At the DFT-r2SCAN level, HfO2 in #12 shows a lowest zone-center optical phonon frequency (negative if imaginary) of 79.00 cm⁻¹, an overall Grueneisen parameter (T = 300 K) of 0.274, an isobaric heat capacity at room temperature of 57.30 J/(mol K) and a S at 298.15 K of 61.65 J/(mol K). When HfO2 (phase not stated) is measured, the heat capacity is 60.25 J/(mol K) (298.15 K) and the standard entropy is 59.3 J/(mol K) (298 K). According to PET-OMAD-S (machine-learned potential), B5N3P2 in Imm2 has a lowest zone-center optical phonon frequency (negative if imaginary) of 250.0 cm⁻¹, a mean linear thermal expansivity at room temperature of 2.621 10⁻⁶/K, an overall Grueneisen parameter (T = 300 K) of 0.763, an isobaric heat capacity at room temperature of 120.0 J/(mol K) and a S at 298.15 K of 68.97 J/(mol K). At the DFT-r2SCAN level, anti-CdI2-type Ti2O in P-3m1 shows a lowest zone-center optical phonon frequency (negative if imaginary) of 171.7 cm⁻¹, a mean linear thermal expansivity at room temperature of 7.399 10⁻⁶/K, a linear thermal expansion coefficient perpendicular to the c axis at room temperature of 7.075 10⁻⁶/K, a linear thermal expansion coefficient parallel to the c axis at room temperature of 8.048 10⁻⁶/K, an overall Grueneisen parameter (T = 300 K) of 1.542 and an isobaric heat capacity at room temperature of 63.06 J/(mol K). According to DFT-PBEsol, NaInO2 in R-3m has a lowest zone-center optical phonon frequency (negative if imaginary) of 146.7 cm⁻¹, a mean linear thermal expansivity at room temperature of 13.97 10⁻⁶/K, a linear thermal expansion coefficient perpendicular to the c axis at room temperature of 10.31 10⁻⁶/K, a linear thermal expansion coefficient parallel to the c axis at room temperature of 21.30 10⁻⁶/K, an overall Grueneisen parameter (T = 300 K) of 1.433 and an isobaric heat capacity at room temperature of 85.52 J/(mol K). According to DFT-r2SCAN, Ti3Cu in #223 has a lowest zone-center optical phonon frequency (negative if imaginary) of 127.9 cm⁻¹, a mean linear thermal expansivity at room temperature of 9.500 10⁻⁶/K, an overall Grueneisen parameter (T = 300 K) of 1.431, an isobaric heat capacity at room temperature of 97.40 J/(mol K) and a S at 298.15 K of 122.64 J/(mol K). According to DFT-PBEsol, MgLu2HfO6 in #148 has a lowest zone-center optical phonon frequency (negative if imaginary) of 110.3 cm⁻¹, a direction-averaged optical dielectric constant of 4.159, a mean linear thermal expansivity at room temperature of 3.493 10⁻⁶/K, an overall Grueneisen parameter (T = 300 K) of 0.400, an isobaric heat capacity at room temperature of 196.6 J/(mol K) and a S at 298.15 K of 205.6 J/(mol K). At the DFT-PBEsol level, HfSi in Cmcm shows a lowest zone-center optical phonon frequency (negative if imaginary) of 118.4 cm⁻¹, a mean linear thermal expansivity at room temperature of 7.276 10⁻⁶/K, an overall Grueneisen parameter (T = 300 K) of 1.600, an isobaric heat capacity at room temperature of 44.82 J/(mol K) and a S at 298.15 K of 54.28 J/(mol K). According to DFT-PBEsol, Ga2AlNAs2 in Cm has a lowest zone-center optical phonon frequency (negative if imaginary) of 77.19 cm⁻¹, a mean linear thermal expansivity at room temperature of 6.185 10⁻⁶/K, an overall Grueneisen parameter (T = 300 K) of 0.849, an isobaric heat capacity at room temperature of 130.02 J/(mol K) and a S at 298.15 K of 161.16 J/(mol K). According to DFT-PBEsol, LaPdSb in #216 has a lowest zone-center optical phonon frequency (negative if imaginary) of 114.5 cm⁻¹, a mean linear thermal expansivity at room temperature of 11.79 10⁻⁶/K, an overall Grueneisen parameter (T = 300 K) of 1.970, an isobaric heat capacity at room temperature of 74.49 J/(mol K), a S at 298.15 K of 127.41 J/(mol K) and a refractive index difference n_e − n_o of 0.000. According to DFT (LDA), tetragonal SiS2 has a lowest zone-center optical phonon frequency (negative if imaginary) of 119.4 cm⁻¹, a mean linear thermal expansivity at room temperature of 10.17 10⁻⁶/K, an overall Grueneisen parameter (T = 300 K) of 0.530, an isobaric heat capacity at room temperature of 61.50 J/(mol K) and a S at 298.15 K of 70.77 J/(mol K). Experimentally, SiS2 (Ibam) has a heat capacity of 18.52 cal/(mol K) (298 K) and a standard entropy of 80.3 J/(mol K) (298 K). At the PET-OMAD-S (machine-learned potential) level, rutile SnO2 in P42/mnm shows a lowest zone-center optical phonon frequency (negative if imaginary) of 49.04 cm⁻¹, a mean linear thermal expansivity at room temperature of 3.755 10⁻⁶/K, a linear thermal expansion coefficient perpendicular to the c axis at room temperature of 4.306 10⁻⁶/K, a linear thermal expansion coefficient parallel to the c axis at room temperature of 2.652 10⁻⁶/K, an overall Grueneisen parameter (T = 300 K) of 0.780 and an isobaric heat capacity at room temperature of 56.85 J/(mol K). In experiments on it, the linear thermal expansion coefficient is 3.4 10⁻⁶/K (300 K, average over axes), the linear thermal expansion coefficient is 4 10⁻⁶/K (rutile, in the basal plane), the linear thermal expansion coefficient is 3.7 10⁻⁶/K (along c, 295 K), the Grüneisen parameter is 0.88 and the heat capacity is 52.59 J/(mol K) (cassiterite, 298 K). At the DFT-PBEsol level, Ga2B4N3P3 in C222 shows a lowest zone-center optical phonon frequency (negative if imaginary) of 119.2 cm⁻¹, a mean linear thermal expansivity at room temperature of 4.630 10⁻⁶/K, an overall Grueneisen parameter (T = 300 K) of 1.028, an isobaric heat capacity at room temperature of 190.8 J/(mol K) and a S at 298.15 K of 153.7 J/(mol K). At the DFT-PBEsol level, C40 CrSi2 in P6222 shows a lowest zone-center optical phonon frequency (negative if imaginary) of 205.3 cm⁻¹, a mean linear thermal expansivity at room temperature of 7.530 10⁻⁶/K, a linear thermal expansion coefficient perpendicular to the c axis at room temperature of 8.126 10⁻⁶/K, a linear thermal expansion coefficient parallel to the c axis at room temperature of 6.338 10⁻⁶/K, an overall Grueneisen parameter (T = 300 K) of 1.646 and an isobaric heat capacity at room temperature of 61.38 J/(mol K). In experiments on CrSi2 (P6222), the linear thermal expansion coefficient is 13 10⁻⁶/K (hexagonal), the linear thermal expansion coefficient is 9.2 10⁻⁶/K (in the basal plane, 293 to 873 K), the linear thermal expansion coefficient is 7.4 10⁻⁶/K (along c, 293 to 873 K), the Grüneisen parameter is 2 (295 K, approximate) and the heat capacity is 58.8 J/(mol K) (298 K). According to DFT-PBEsol, MoSi2-type Ti2Pd in I4/mmm has a lowest zone-center optical phonon frequency (negative if imaginary) of 158.3 cm⁻¹, a mean linear thermal expansivity at room temperature of 9.525 10⁻⁶/K, an overall Grueneisen parameter (T = 300 K) of 1.756, an isobaric heat capacity at room temperature of 71.88 J/(mol K) and a S at 298.15 K of 94.86 J/(mol K). According to DFT-PBEsol, CaMoS4 in #88 has a lowest zone-center optical phonon frequency (negative if imaginary) of 24.19 cm⁻¹, a mean linear thermal expansivity at room temperature of 13.36 10⁻⁶/K, an overall Grueneisen parameter (T = 300 K) of 1.042, an isobaric heat capacity at room temperature of 136.98 J/(mol K) and a S at 298.15 K of 203.64 J/(mol K). According to PET-OMAD-S (machine-learned potential), CSi11 in #25 has a lowest zone-center optical phonon frequency (negative if imaginary) of 98.32 cm⁻¹, a mean linear thermal expansivity at room temperature of 1.694 10⁻⁶/K, an overall Grueneisen parameter (T = 300 K) of 0.277, an isobaric heat capacity at room temperature of 233.4 J/(mol K) and a S at 298.15 K of 232.0 J/(mol K).